Calculated properties

Within r2SCAN, double perovskite Ca₂MgO₆Te (at 600 K) is found to have a third-order force as a percentage of the second-order force for classical thermal displacements of 20, a percentage contribution of four-phonon processes to the scattering of heat-carrying phonons of 13 and a percent of lattice heat conduction due to interband phonon tunneling of 20.
Ge₂Rh₃Y (Imma) was studied in r2SCAN, where its spectral width of the hyperbolic regime equals 0.00 eV and its absorptive part ε_2 of the interband dielectric function averaged from 800 to 2500 nm equals 41.
Within r2SCAN+rVV10, CrMnNa₂Te₄ (P2/m) is found to have a Te 5p electron count per atom (filled states) of 4.8 and a centroid of the occupied Te 5p PDOS (E_F = 0) of -2.68 eV.
Se vacancy in In2Se3 (Imm2) (site 2a at 0 0 0.28, in the growth that favours it most) was studied in r2SCAN+rVV10 with HSE06 band edges, where its E_f(q = 0, E_F = E_VBM) equals 0.73 eV, its E_f(q = -1, E_F = E_VBM) equals 2.06 eV and its E_f(q = -2, E_F = E_VBM) equals 3.40 eV.
Within r2SCAN+rVV10, I₄LaSr (C2/c) is found to have an electric field gradient V_zz at Sr of -1.93 ×10²¹ V/m², a (V_xx − V_yy)/V_zz at the Sr site of 0.57, an abs(C_Q) for Sr of 14.2 MHz, a position of the highest-frequency peak in the strontium NQR spectrum of 2.30 MHz, an electric field gradient V_zz at La of -8.58 ×10²¹ V/m² and a (V_xx − V_yy)/V_zz at the La site of 0.49.
Within HSE06, CaCl₈Co₂Tl (P1̄) is found to have a theoretical smallest valence-to-conduction band separation at the same k-point of 0.32 eV and a theoretical E_gap with SO coupling of 0.31 eV.
Within PBEsol+SOC, MoSi2-type Ni₂Ta is found to have a bulk resistivity at room temperature of 19 uOhm cm.
CaCu₄O₈Sr₃ (Pmmm) was studied in r2SCAN, where its linear pressure coefficient of E_g equals 0.1 meV/GPa, its theoretical volumetric deformation potential of the energy gap equals -0.01 eV, its slope of ln(magnetic moment) vs. ln(volume) equals 0.19 and its bulk modulus B equals 120 GPa.
nickel(II) oxide (P6₃/mmc) was studied in r2SCAN+U, where its largest atomic magnetic moment equals 1.65 μB, its saturation magnetic polarisation J_s equals 0.00 T and its energy advantage of parallel spin alignment over the best alternative arrangement equals -86.5 meV per magnetic atom. As measured, NiO (rock salt, Fm-3m) has an ordered moment of 2 μB (for Ni).
Within r2SCAN+SOC, p-type carriers in Mg₃MoN₄ (Pmn2₁) is found to have a 300 K Seebeck coefficient when doped to 1e+18 carriers per cubic centimeter of 696 μV K⁻¹, a 300 K Seebeck coefficient when doped to 1e+19 carriers per cubic centimeter of 498 μV K⁻¹, a 300 K Seebeck coefficient when doped to 1e+20 carriers per cubic centimeter of 305 μV K⁻¹ and a 300 K Seebeck coefficient when doped to 1e+21 carriers per cubic centimeter of 142 μV K⁻¹.
KO₄Rb₂Ru (C2) was studied in HSE06, where its theoretical band gap equals 2.2 eV.
chalcopyrite zinc silicon phosphide (I4̄2d) (on the r2SCAN structure) was studied in AFQMC, under hydrostatic pressure (remark: in a supercell of 8 atoms, carried to the infinite crystal by the RPA), where its K_0 equals 98 GPa. Experimentally, it has a bulk modulus of 97.5 GPa (powder).
Within r2SCAN+SOC, AlFeTa₄ (P4/mcc) is found to have a magnetic anisotropy energy density of -4.14 MJ/m³ and a magneto-crystalline anisotropy energy E_MCA of -2.6 meV per magnetic atom.
P-type carriers in B₂O₉S₂ (C2) was studied in r2SCAN+SOC, where its 300 K Seebeck coefficient when doped to 1e+18 carriers per cubic centimeter equals 710 μV K⁻¹, its 300 K Seebeck coefficient when doped to 1e+19 carriers per cubic centimeter equals 512 μV K⁻¹, its 300 K Seebeck coefficient when doped to 1e+20 carriers per cubic centimeter equals 317 μV K⁻¹ and its 300 K Seebeck coefficient when doped to 1e+21 carriers per cubic centimeter equals 144 μV K⁻¹.
2H-molybdenum ditelluride (+2.25% uniaxial strain along [1-100], other dimensions held) was studied in r2SCAN+rVV10, where its strain energy per atom equals 4.696 meV per atom and its uniaxial stress (+ tensile, − compressive) equals 2.684 GPa.
Within r2SCAN, Han purple (BaCuSi₂O₆) (I4₁/acd) is found to have a maximum altermagnetic spin splitting of 0.03 eV, an average altermagnetic (AM) splitting of opposite-spin bands of 0.006 eV and a stabilization energy of the best altermagnetic state over the best non-altermagnetic state of 0.1 meV per magnetic atom.
MnRh4CuAl2 (P4/mmm) was studied in r2SCAN, where its stiffness matrix element C11 equals 351 GPa, its stiffness matrix element C12 equals 99.8 GPa, its stiffness matrix element C13 equals 163 GPa, its stiffness matrix element C33 equals 291 GPa, its stiffness matrix element C44 equals 125 GPa and its stiffness matrix element C66 equals 62.8 GPa.
La₂Pd₄Si₃Zn (P4̄m2) was studied in r2SCAN, where its elastic shear modulus equals 35.6 GPa, its elastic modulus equals 97.4 GPa, its Poisson's ratio (μ) equals 0.37, its calculated density equals 7.64 g cm⁻³, its bulk modulus B equals 123 GPa and its universal anisotropic index equals 1.5.
Within r2SCAN, MnRuSn4 (I4/mcm) is found to have a ħω_p of 1.59 eV, a square root of the mean-square Fermi velocity of 4.18 ×10⁵ m/s, a figure of merit ρ_0λ of 96.6 ×10⁻¹⁶ Ω m², a minimum plasma energy ħω_p of 1.39 eV, a largest principal plasma frequency of 1.93 eV and an electrical resistivity times electron mean free path (ρ·λ) for transport along the best axis of 67.5 ×10⁻¹⁶ Ω m².
rutile NbO2 (P42/mnm) (at 2.5 GPa) was studied in MS-PBEl, where its DOS within ~0.2 eV of E_F equals 0.453 states/eV per atom.
Within LDA, the (100) SiTe₄Tl₂Zn surface (I4̄2m) (8.3 Å film) is found to have a theoretical band gap of 0.7 eV.
Within r2SCAN+rVV10, Ge₄As₂Te₇(0001) (R3̄m)/MgTi₂O₅(001) (Cmcm) is found to have a work of separation per unit area of 0.358 J m⁻², a minimum interfacial distance of 2.98 Å and an interface dipole potential of 0.0450 eV.
Within r2SCAN, Co2FeAl (Fm-3m) (remark: metallic, and in good metals electrons carry most of the heat) is found to have an electronic thermal conductivity at room temperature from the Wiedemann–Franz law (PBEsol) of 140 W m-1 K-1, a K/μ of 1.70, a longitudinal speed of sound of 7.05 km s⁻¹, a transverse speed of sound of 4.05 km s⁻¹, a v_m of 4.49 km s⁻¹, a Debye temperature T_D of 596 K and a minimum lattice thermal conductivity κ_min of 1.7 W m-1 K-1.
Within r2SCAN with HSE06 band edges, V on Cu's site in Cu2Al2Se3S (C2) (in the growth that favours it most) is found to have an E_f(q = +2, E_F = E_VBM) of 0.07 eV, an E_f(q = +1, E_F = E_VBM) of 0.36 eV, an E_f(q = 0, E_F = E_VBM) of 2.12 eV, an E_f(q = -1, E_F = E_VBM) of 4.58 eV, an E_f(q = -2, E_F = E_VBM) of 7.55 eV and an E_f(q = -3, E_F = E_VBM) of 10.21 eV.
Mn3Sn2 (Pnma) was studied in r2SCAN, where its average vibrational frequency of the manganese atoms equals 171 1/cm and its average vibrational frequency of the tin atoms equals 114 1/cm.
Within r2SCAN, Nb₂Pd₃Rh₃ (Pmmm) is found to have an electronic density of states at the Fermi level N(E_F) of 0.47 per eV per atom.
Al2S3 (R-3c) was studied in r2SCAN, where its electron density-of-states effective mass equals 0.78 m_e, its CB effective density of states at room temperature equals 1.7e+19 cm^-3, its spacing of the two lowest CBs equals 0.47 eV, its valence-band hole effective mass equals 0.92 m_e, its m_h* (DOS) equals 2.9 m_e and its 300 K effective density of valence-band states N_V equals 1.3e+20 cm^-3.
Within vdW-DF2, α-antimony(III) oxide is found to have an enthalpy of formation of -1.5 eV atom⁻¹. In the lab, Sb2O3 (Fd-3m) shows a formation enthalpy of -336.8 kcal/mol for Sb4O6 (senarmontite, cubic).
Within r2SCAN, NbPd₅Ti₆ (Immm) is found to have a Ti 3d electron count per atom (filled states) of 2.8, a centroid of the occupied Ti 3d PDOS (E_F = 0) of -2.00 eV, a Nb 4d electron count per atom (filled states) of 4.7, a centroid of the occupied Nb 4d PDOS (E_F = 0) of -1.69 eV, a Pd 4d electron count per atom (filled states) of 9.2 and a centroid of the occupied Pd 4d PDOS (E_F = 0) of -4.11 eV.
an Al₀.₅₆₂₅Ga₀.₄₃₇₅As₀.₁₈₇₅Sb₀.₈₁₂₅/CdS₀.₃₇₅Se₀.₅Te₀.₁₂₅ heterostructure, strained to GaSb (110) was studied in HSE06+SOC (remark: this method failed a lab check: barrier for electrons), where its CBO (CdS₀.₃₇₅Se₀.₅Te₀.₁₂₅ relative to Al₀.₅₆₂₅Ga₀.₄₃₇₅As₀.₁₈₇₅Sb₀.₈₁₂₅) equals -1.047 eV.
Within HSE06, the (150) PZT 20/80 surface (Cmm2) (ZrTi₄O₁₀-terminated, with Pb₅O₅ beneath, from the bulk band edges) is found to have a surface ionization potential (IP) of 5.9 eV.
A Zr dopant on a Sc site (Zr_Sc) in CaS₄Sc₂ (Pnma) (site 4c at 0.09 0.25 0.9, in the growth that favours it most) was studied in r2SCAN with HSE06 band edges, where its defect formation energy at mid-gap equals -0.47 eV.